Computed values

r²SCAN gives NiPtGa2 [Fm-3m] a formation energy of -0.42 eV/atom.
r²SCAN+U predicts that Li$_{2}$MnO$_{3}$ [No. 166] has a density of 2.88 g/cm³. In the lab, Li2MnO3 (monoclinic, C2/m) shows a density of 3.9 g/cm³.
r²SCAN+rVV10 predicts that Rb$_{2}$CaH$_{4}$ [No. 139] has a volume of 20.8 Å³/atom. In the lab, Rb2CaH4 (I4/mmm) shows a volume of 21.57 Å³/atom (diffraction).
PBEsol gives AlN (-2.25% isotropic strain within the (0001) plane) (remark: without LO-TO splitting) a highest zone-center phonon of 735 cm-1. Measurements on AlN (F-43m) find a highest zone-centre phonon of 646 cm⁻¹ (film, infrared spectroscopic ellipsometry).